r2SCAN+U+rVV10 predicts that ZnFeInO4 [R3m, #160] has a calculated band gap of 1.93 eV.
PBEsol predicts that B6O [R-3m, #166] (-1% biaxial strain in the (0001) plane) has a mean electron mass of 0.33 electron masses.
the Wannier-Mott model (on r2SCAN's masses and permittivity) gives InF [Cmcm, #63] a radius of the exciton by the Wannier-Mott model of 11.3 Å and a binding energy of the exciton by the Wannier-Mott model of 0.104 eV.
r2SCAN+U predicts that Cd3Cr2O6 [C2/m, #12] has a density of 6.69 g/cm³ and an energy above competing phases of 119 meV/atom.
r2SCAN gives BaB2O4 [P212121, #19] a volume of 13.7 Å³ per atom. When BaB2O4 (R3c) is measured, the volume is 13.88 Å³/atom (223 K, diffraction).
r2SCAN predicts that Li2SnGe [I4/mmm] has an energy of formation of -0.28 eV per atom.
r2SCAN+rVV10 gives PbZnF6 [R-3, #148] a density of 6.07 g/cm³, an energy above competing phases of -22 meV/atom and a cohesive energy of 3.58 eV/atom.
r2SCAN predicts that HfTiO4 [I41/amd, #141] has a volume of 12.1 Å³ per atom.
r2SCAN gives Na7NbSiS8 [P-4, #81] a density of 2.26 g/cm³ and a cohesive energy of 3.73 eV/atom.
r2SCAN gives HfRe2 [Fd-3m] a volume of 17.1 Å³ per atom.
r2SCAN predicts that the (110) face of Ti5AlSb2 [I4/mcm, #140] has a surface energy of 1.70 J/m².
HSE06 predicts that Zr(CO3)F2 [Cmm2] has a volume of 14.3 Å³ per atom.
HSE06 gives PbPtI6 [C2/c, #15] a calculated least direct gap of 1.56 eV.
r2SCAN+rVV10, averaged at 300 K predicts that tetradymite-type Sb2Te2Se [R-3m, #166] has a mean hole mass of 0.133 mₑ.
r2SCAN predicts that AcPtIn [P-62m, #189] has a density of 11.54 g/cm³, an energy above competing phases of -33 meV/atom, a cohesive energy of 4.91 eV/atom and a states at Fermi level of 0.78 per eV per atom.
r2SCAN gives ScWOs2B2 [P-62m] a net moment of 0.00 μB per atom.
PBE gives Ca2CdP2 [Cmc21, #36] an energy of formation of -0.94 eV per atom.
r2SCAN predicts that La3O3(BO3) [Cmc21, #36] (remark: without LO-TO splitting) has a top optical phonon of 1180 cm⁻¹.
RPBE gives Ru2TiAl [P4/mmm] a density of states within about 0.4 eV of the Fermi level of 0.578 states/eV per atom.
PBEsol gives Zr2As3Se [P4mm, #99] a logarithmic mean energy of the phonons that couple of 18.2 meV and a product of λ and the phonons' mean square energy of 124 meV².
PET-OMAD-S (machine-learned potential) gives ZnHgTe2 [P-4m2, #115] a shear modulus (Hill average) of 16.52 GPa, a Young's modulus (Hill average) of 44.12 GPa, a highest zone-centre vibration of the computed cell of 172.6 cm⁻¹, an energy of mixing from ZnTe and HgTe in the F-43m structure of 10.93 meV/atom, a Poisson's ratio (Hill average) of 0.335 and a longitudinal speed of sound in a polycrystal of 3.099 km/s.
PBEsol predicts that AuGa2Al3 [Cmcm, #63] (wavelength: 300, thickness: 10) has a least plasma energy over polarisations of 5.30 eV, a ratio of the second-greatest to the greatest of the three principal plasma energies of 0.99, a reflectance at 300 nm of 81 %, a plasmonic quality −ε1/ε2 at 300 nm of 2.56, a lightness L* of 91 and a redness a* of 0.00.
PBE predicts that cubic ZnSe (at 0.5 GPa) has a calculated smallest direct gap of 1.175 eV. Experimentally, ZnSe (F-43m) has a band gap of 2.7 eV (p-type).
PBE predicts that wurtzite BeTe (-2.25% biaxial strain in the (0001) plane) has a calculated band gap of 1.84 eV. When unstrained BeTe (F-43m) is measured, the band gap is 2.8 eV (indirect).